Simulation summary

* Rb2Li2SeTe (P4mm): DFT (PBEsol) (remark: without LO-TO splitting) top zone-centre optical mode 338 cm⁻¹
* silver indium selenide (AgInSe2) (R-3m), uniaxial strain ε = +1.5% along [1-100]: PET-OMAD-S (machine-learned potential) (remark: without LO-TO splitting) top zone-centre optical mode 156 cm⁻¹; vs observed: unstrained AgInSe2 (I-42d): highest zone-centre phonon 219 cm⁻¹ (single crystal, polarised far-infrared reflectivity at room temperature)
* CeAg3Sb2 (P-3m1): SevenNet-0 (machine-learned potential) (remark: without LO-TO splitting) top zone-centre optical mode 123 cm⁻¹
* Hg3Zn4S3Te4 (R3m): Stillinger-Weber (force field) (remark: without LO-TO splitting) top zone-centre optical mode 429 cm⁻¹